Calculated properties

## Lu2Mo2C3 [C2/m, monoclinic]
r2SCAN results
N(E_F): 0.29 per eV per atom

## Y2Rh3Al9 [C2/c, monoclinic]
r2SCAN results
mean atomic volume: 16.6 A^3/atom

## TaNbSe4 [P-6m2]
r²SCAN+rVV10 results
energy above hull (E_hull): 0.0 meV per atom
cohesive energy of the solid: 5.29 eV atom⁻¹
D_calc: 7.32 g/cc
E_form (SOC): -0.970 eV atom⁻¹

## cristobalite-type AlPO4 [I-4, tetragonal]
PET-OMat-S (machine-learned potential) results
mean atomic volume: 16.1 A^3/atom
observed: AlPO4 (P3121): volume = 12.89 Å³/atom (diffraction)

## Co4GeAs3 [Pm, monoclinic]
r2SCAN results
magnetization: 0.054 T
DOS spin polarization at E_F: 49 %

## MoNiIr2 [Pmmn, orthorhombic]
r2SCAN results
N(E_F): 0.67 per eV per atom

## Cs3InBi2 [Ibam, orthorhombic]
r²SCAN+rVV10 results
B/G: 1.93
longitudinal elastic wave velocity (v_l): 1.90 km s⁻¹
v_t: 1.05 km s⁻¹
Debye velocity: 1.17 km s⁻¹
characteristic Debye temperature Θ: 96 K
minimal lattice thermal conductivity (k_min): 0.17 W m⁻¹ K⁻¹

## CuPO3F [P-1, triclinic], (111)-oriented surface, outermost layer OF, subsurface Cu, from the bulk band edges
HSE06 results
surface ionization energy: 8.38 eV

## ordered BaTe0.5Se0.375S0.125 [R-3m, rhombohedral]
r²SCAN+rVV10 results
Se 4p electron count per atom (filled states): 5.5
Se 4p-band center vs. VBM (occupied states): -1.29 eV
S 3p electron count per atom (filled states): 5.5
S 3p-band center vs. VBM (occupied states): -1.36 eV

## Y3RuCu2 [P4/mmm, tetragonal]
r2SCAN results
resistivity–mean free path product along the worst axis: 13.7 ×10⁻¹⁶ Ω m²

## Co2HfSi2 [I4/mmm, tetragonal]
LDA results
electronic density of states near the Fermi level (within about 0.2 eV): 0.500 states/eV per atom

## chalcopyrite ZnSnAs2, -2.4% [001] uniaxial strain
r2SCAN results
lowest optical-branch frequency at the BZ center (negative for an imaginary mode): 64.94 cm^-1

## CuCdGaS3 [Cm, monoclinic]
HSE06 results
high-frequency dielectric constant: 6.08
refractive index (RI): 2.47
n_max − n_min: 0.054
R (below E_g): 0.179
α_e: 18.6 Å³ per formula unit

## Mo4GaSiC2 [P-6m2, hexagonal]
r2SCAN results
EFG V_zz (Ga): -13.2 ×10²¹ V/m²
asymmetry parameter η of the Ga EFG tensor: 0.00
modulus of the gallium nuclear quadrupole coupling e²Qq/h: 54.4 MHz
frequency of the uppermost Ga NQR line: 27.2 MHz
EFG V_zz (Si): -5.32 ×10²¹ V/m²
asymmetry parameter η of the Si EFG tensor: 0.00

## GaB2NSb2 [P3m1, trigonal]
PBEsol results
second-order elastic constant C33: 245.2 GPa
second-order elastic constant C44: 56.60 GPa
isotropic Poisson ratio (VRH): 0.231
polycrystalline longitudinal sound velocity: 5.674 km s⁻¹
aggregate shear-wave velocity V_S: 3.357 km s⁻¹
Debye temperature derived from elastic moduli: 439.0 K

## Si, (Ge(Si) + F(i)) complex
HSE06 results
(+/-) CTL above the VBM: 0.77 eV
(+/-) CTL below the CBM: 0.37 eV

## CaMgGe [Pnma, orthorhombic], H(i)
DD-RSH-CAM results
(0/-) CTL above the VBM: 0.00 eV
(0/-) CTL below the CBM: 0.19 eV

## C4H4FN3O [P21/c, monoclinic]
r²SCAN+D3(BJ) results
conduction-band effective mass: 3.14 m_e

## Mo5Pt4 [I4/mmm, tetragonal]
r2SCAN results
density of states at the Fermi energy including spin-orbit interaction: 0.74 per eV per atom

## Lu3CdN [Pm-3m, cubic]
r2SCAN results
wavelength of the dip in reflectivity: 400 nm
reflectivity at the bottom of the spectral dip: 43 %

## InBS2 [R-3m, rhombohedral]
r2SCAN results
first-neighbor distance r(B–S): 1.90 Å
first-neighbor distance r(In–S): 2.96 Å

## MgAl2S4 [Pnma]
r2SCAN results
mean Bader atomic volume of magnesium: 5.8 Å3
mean Bader atomic volume of aluminum: 4.9 Å3
mean Bader atomic volume of sulfur: 29.7 Å3

## Ru2CoAl3 [Cmmm]
r2SCAN results
mean atomic volume: 12.7 A^3/atom

## Sr2Ho3Te6 [C2/m]
r2SCAN results
compression modulus: 39 GPa